| compound | space group | functional | result | experiment |
|---|---|---|---|---|
| NpMg2NaO6 | R3 | r2SCAN meta-GGA | energy above the convex hull 93 meV atom⁻¹; cohesive energy Ec 5.25 eV/atom; density 5.54 g cm⁻³; energy of formation including the spin-orbit interaction -2.703 eV/atom | - |
| K3Ba2PaO6 | C2/m | r2SCAN meta-GGA | energy above the convex hull 0.0 meV atom⁻¹; cohesive energy Ec 5.26 eV/atom; density 5.09 g cm⁻³; energy of formation including the spin-orbit interaction -2.765 eV/atom | - |
| La3LiGeS7 | P63 | r2SCAN meta-GGA | energy above the convex hull 0.0 meV atom⁻¹; cohesive energy Ec 5.10 eV/atom; density 4.37 g cm⁻³ | density = 4.442 g/cm³ (hexagonal, X-ray density) |
| Ca2O2F2 | C2/m | r2SCAN meta-GGA | energy above the convex hull 27 meV atom⁻¹; cohesive energy Ec 5.11 eV/atom; density 3.23 g cm⁻³ | - |
| C19H16ClNO2 | P-1 | r²SCAN+rVV10 | energy above the convex hull 213 meV atom⁻¹; cohesive energy Ec 5.14 eV/atom; density 1.43 g cm⁻³ | - |
| NiCo3P4O16 | Pm | r²SCAN+U | energy above the convex hull 82 meV atom⁻¹; density 3.90 g cm⁻³ | - |
| PdLi2P2O7 | Imma | r2SCAN meta-GGA | energy above the convex hull 7 meV atom⁻¹; cohesive energy Ec 4.97 eV/atom; density 3.27 g cm⁻³ | - |
| IrAlScO6 | P-31c | r2SCAN meta-GGA | energy above the convex hull 56 meV atom⁻¹; cohesive energy Ec 5.80 eV/atom; density 6.22 g cm⁻³; energy of formation including the spin-orbit interaction -2.280 eV/atom; E_coh (SOC) 5.73 eV/atom | - |
| Bi5RbTe8 | C2/m | r²SCAN+rVV10 | energy above the convex hull 34 meV atom⁻¹; cohesive energy Ec 2.77 eV/atom; density 6.76 g cm⁻³; energy of formation including the spin-orbit interaction -0.290 eV/atom | - |
| V2ZrSrO8 | C2/m | r2SCAN meta-GGA | energy above the convex hull 4 meV atom⁻¹; cohesive energy Ec 6.35 eV/atom; density 3.66 g cm⁻³ | - |
| ZnLi2GeO4 | Pc | r2SCAN meta-GGA | energy above the convex hull 0.0 meV atom⁻¹; cohesive energy Ec 4.53 eV/atom; density 4.16 g cm⁻³ | - |
| NpFeO4 | P21/c | r²SCAN+U | energy above the convex hull 92 meV atom⁻¹; density 7.65 g cm⁻³; energy of formation including the spin-orbit interaction -2.656 eV/atom | - |
| TlUF6 | Fm-3m | r²SCAN+U | energy above the convex hull 13 meV atom⁻¹; density 4.02 g cm⁻³ | - |
| In2KRbO2 | Cm | r2SCAN meta-GGA | energy above the convex hull 45 meV atom⁻¹; cohesive energy Ec 3.26 eV/atom; density 4.44 g cm⁻³ | - |
| BeCaF4 | I41/amd | r2SCAN meta-GGA | energy above the convex hull 0.0 meV atom⁻¹; cohesive energy Ec 5.47 eV/atom; density 2.89 g cm⁻³ | - |
| Ca3H5Cl | Cmcm | r2SCAN meta-GGA | energy above the convex hull 26 meV atom⁻¹; cohesive energy Ec 3.15 eV/atom; density 2.16 g cm⁻³ | - |
| RuCaO3 | R-3 | r2SCAN meta-GGA | energy above the convex hull 89 meV atom⁻¹; cohesive energy Ec 5.37 eV/atom; density 5.03 g cm⁻³ | - |
| Ba2SiSe4 | Pnma | r²SCAN+rVV10 | energy above the convex hull 23 meV atom⁻¹; cohesive energy Ec 4.56 eV/atom; density 4.97 g cm⁻³ | Ba2SiSe4 (monoclinic, P21/m): density = 4.9 g/cm³ (calculated from X-ray cell) |
| Mg2BaP2 | I4/mmm | r2SCAN meta-GGA | energy above the convex hull 31 meV atom⁻¹; cohesive energy Ec 3.55 eV/atom; density 3.41 g cm⁻³ | - |
| Li2NaAsF6 | R3 | r2SCAN meta-GGA | energy above the convex hull 66 meV atom⁻¹; cohesive energy Ec 3.95 eV/atom; density 3.24 g cm⁻³ | - |
| Gd3NbO7 | C2221 | r2SCAN meta-GGA | energy above the convex hull 0.0 meV atom⁻¹; cohesive energy Ec 7.05 eV/atom; density 7.40 g cm⁻³ | - |
| SnCaRb2O4 | I-4 | r2SCAN meta-GGA | energy above the convex hull 66 meV atom⁻¹; cohesive energy Ec 4.33 eV/atom; density 4.01 g cm⁻³; energy of formation including the spin-orbit interaction -2.053 eV/atom | - |
| TiHfO4 | I-4m2 | r2SCAN meta-GGA | energy above the convex hull 46 meV atom⁻¹; cohesive energy Ec 7.25 eV/atom; density 6.33 g cm⁻³; energy of formation including the spin-orbit interaction -3.517 eV/atom | TiHfO4 (Pbcn): density = 7.21 g/cm³; TiHfO4 (orthorhombic alpha-PbO2 type, disordered, Pbcn): formation enthalpy = -2034 kJ/mol (powder, 298 K, oxide-melt solution calorimetry with tabulated oxide enthalpies) |
| ZrPbLi2F8 | I-4 | r2SCAN meta-GGA | energy above the convex hull 11 meV atom⁻¹; cohesive energy Ec 4.96 eV/atom; density 5.15 g cm⁻³; energy of formation including the spin-orbit interaction -3.372 eV/atom | - |